Measured properties

formula	cell volume V (experimental)
TlInS2 (R-3m, hexagonal axes, 12 atoms per cell, diffraction)	280.7 Å³, or 23.39 Å³ per atom